Simulation summary

At the SevenNet-l3i5 (machine-learned potential) level, AgBiF4 in P4/mmm, No. 123 shows a shear modulus (VRH average) of 18.52 GPa, a Young's modulus E in the Hill approximation of 50.85 GPa, a single-crystal elastic constant C11 of 117.3 GPa, a single-crystal elastic constant C12 of 56.47 GPa, a single-crystal elastic constant C13 of 43.25 GPa and a single-crystal elastic constant C33 of 89.50 GPa.
At the r²SCAN+rVV10 level, Cs4Re6Se13 in C2/c, No. 15 shows a hole effective mass at 6° from [101] of 1.0 mₑ, an effective mass of holes at 23° to the a-axis of 2.3 mₑ and a b-axis hole effective mass of 6.4 mₑ.
According to r²SCAN+rVV10, amorphous Si0.52Al0.34La0.14O1.509N0.168 (remark: a learned potential made the glass; this method failed its lab check; its conductivities tend to be low) has a κ_AF(600 K) of 1.03 W m⁻¹ K⁻¹.
According to r²SCAN+D3(BJ), C26H8Br2F14N2O4 in P-1 (at 1 GPa) has a cell volume per atom of 10.6 Å3/atom. As measured, C26H8Br2F14N2O4 (P-1) at ambient pressure has a volume of 11.57 Å³/atom (100 K, diffraction).
According to r²SCAN+rVV10, K2S3 in Cmc21, No. 36 has an E_f of -0.97 eV per atom. As measured, it has a formation enthalpy of -467.3 kJ/mol (powder, 298.15 K, National Bureau of Standards selected value from evaluated thermochemical measurements).
At the rMS-RPBEl level, a S dopant on a Se site in Sc4Sb3Se in Pmm2, No. 25 (1 out of 4) shows a density of states within about 0.4 eV of the Fermi energy of 0.376 states/eV per atom.
At the HSE06 level, FrCsPtH2 in I4mm, No. 107 (1:1 superlattice) shows a D_calc of 6.628 g/cm³, an average distance from each atom to its closest neighbor of 2.283 Å, a length of lattice vector a of 4.524 Å, a cell parameter along the c axis of 13.54 Å, an average distance d_avg from Fr to the 5 nearest atoms of 3.213 Å and an average distance d_avg from Cs to the 5 nearest atoms of 3.218 Å.
At the PBEsol+DMFT level, a neutral S vacancy defect (next to 2 Ag and 3 Cr) in Ag2Cr3TaS8 in P2/m, No. 10 (simulation box of 28 atoms) (remark: not the ground state) shows a largest lasting magnetic moment of any d shell in the paramagnetic regime of 3.232 Bohr magnetons and a largest instantaneous d-shell moment m_inst of 3.456 Bohr magnetons.
At the r²SCAN + spin-orbit coupling level, electrons in Pb2ZrTiO6 in P4mm shows a S at carrier concentration 1e+18 cm⁻³ and T = 300 K of -396 μV K⁻¹, a S at carrier concentration 1e+19 cm⁻³ and T = 300 K of -213 μV K⁻¹, a S at carrier concentration 1e+20 cm⁻³ and T = 300 K of -138 μV K⁻¹ and a S at carrier concentration 1e+21 cm⁻³ and T = 300 K of -60 μV K⁻¹.
According to PBEsol, NaTaN2 in I-42d, No. 122 has a B_0 of 69 GPa.
At the r2SCAN level, Sr2ZrSnO6 in P21/c shows a B_0 of 163 GPa.
According to r2SCAN, VMo7Ge6Si10 in Pmma, No. 51 has a calculated electronic band gap of 0.00 eV.
At the r²SCAN and r²SCAN+rVV10 level, K2SiP2 in Ibam, No. 72 shows a maximum polar-mode LO frequency ω_LO of 496 cm^-1.
According to optPBE-vdW, As2Te5 in Fdd2, No. 43 (remark: doubtful: it relaxed to a cell whose proportions differ from the given one's by over 8%) has an E_f of 0.11 eV per atom.
According to r²SCAN+U+rVV10, CuS2O6F2 in P-1, No. 2 has a magnetization M of 0.09 μ_B/atom.
At the r²SCAN+rVV10 level, Bi3InTe6 in Cmc21, No. 36 shows a mean Bi Bader volume of 27.6 Å3, a mean In Bader volume of 24.9 Å3 and a mean Te Bader volume of 40.7 Å3.
According to LDA, an ordered PbSe0.5Te0.5(100) slab in I41/amd, No. 141 (t_film = 9.4 Å) has a calculated smallest valence-to-conduction band gap at the same k-point of 0.534 eV. When bulk PbSe0.5Te0.5 (alloy, Fm-3m) is measured, the band gap is 0.3 eV (300 K, optical gap).
At the MACE-MPA-0 (machine-learned potential) level, AuCu6Ge in P-6m2, No. 187 shows a B_0 of 132 GPa.
According to r²SCAN, against HSE06's band edges, P at an interstitial site in ordered Sn0.5Ge0.25Si0.25 in I-42d, No. 122 has an E_C − E_D of 0.17 eV, an acceptor ionization energy of 0.43 eV and a trap depth of the deepest defect level, relative to the nearest band edge of 0.17 eV.
At the r2SCAN level, TiTa3V8 in P3m1, No. 156 shows a shear modulus of 35.3 GPa, a Young's modulus (Y) of 99.9 GPa, a Poisson's ratio of 0.42, a D_calc of 9.31 g/cm³, a bulk modulus of 196 GPa and an elastic anisotropy index Aᵁ of 0.28.
According to r2SCAN, Hf3Ni3PdAs4 in Pm, No. 6 has a stiffness coefficient c11 of 204 GPa, a stiffness coefficient c12 of 101 GPa, a stiffness coefficient c13 of 97.1 GPa, a stiffness coefficient c22 of 225 GPa, a stiffness coefficient c23 of 113 GPa and a stiffness coefficient c33 of 262 GPa.
According to r²SCAN+rVV10, Y2ZrPd3Al3 in Amm2, No. 38 has a D_calc of 6.51 g/cm³, a ΔE vs. competing phases of 26 meV/atom, an E_coh of 5.20 eV per atom and a total density of states (TDOS) at E_F of 0.62 per eV per atom.
At the PBEsol level, Mg2Hg3Zn3S8 in P3m1 shows a Debye temperature from elastic constants of 235.1 K.
At the r2SCAN level, Ga2Se2S in Cc, No. 9 shows a m_e* of 0.23 mₑ.
According to r²SCAN+rVV10, tetragonal AgLaOS(001) covered by tetragonal BaCu2O2(001) has an ideal work of separation of 1.81 J/m², a closest atomic contact across the interface of 2.12 Å and a potential step due to the interface dipole of -1.48 eV.
According to HSE06 + spin-orbit coupling, holes in MgHfF6 in R-3, No. 148 (remark: The holes are so heavy that they may hop rather than move in bands, which the calculation assumes) has a S at carrier concentration 1e+18 cm⁻³ and T = 600 K of 888 μV K⁻¹, a S at carrier concentration 1e+19 cm⁻³ and T = 600 K of 690 μV K⁻¹, a S at carrier concentration 1e+20 cm⁻³ and T = 600 K of 491 μV K⁻¹ and a S at carrier concentration 1e+21 cm⁻³ and T = 600 K of 292 μV K⁻¹.
At the r2SCAN level, ScNiAl4 in Pmma, No. 51 shows a reflectance (λ = 450 nm) of 60 %, a reflectance (λ = 550 nm) of 62 %, a reflectance (λ = 633 nm) of 63 % and a reflectance (λ = 650 nm) of 63 %.
According to PET-OMat-S (machine-learned potential), Ti3Co2Cu in P4/mmm, No. 123 (-3% (001) biaxial strain) has a wavenumber of the lowest-lying optical phonon at the Brillouin zone centre (negative if imaginary) of 89.07 cm^-1.
According to r²SCAN+rVV10, AsP3 in Cm, No. 8 (remark: without LO-TO splitting) has a highest optical phonon frequency at Γ of 499 cm^-1.
According to r2SCAN, the 189Os Mössbauer spectrum of ErOs2Si2 in I4/mmm, No. 139 has an Os isomer shift relative to a ¹⁸⁹Ir source of 0.18 mm/s.
According to r2SCAN, Pm3DyO6 in R-3, No. 148 has an energy spacing of the two uppermost valence bands of 0.00 eV.
At the r2SCAN level, YRh4Zn8 in I4/mmm, No. 139 shows a shortest Rh–Zn bond length of 2.54 Å and a shortest Y–Zn bond length of 2.87 Å.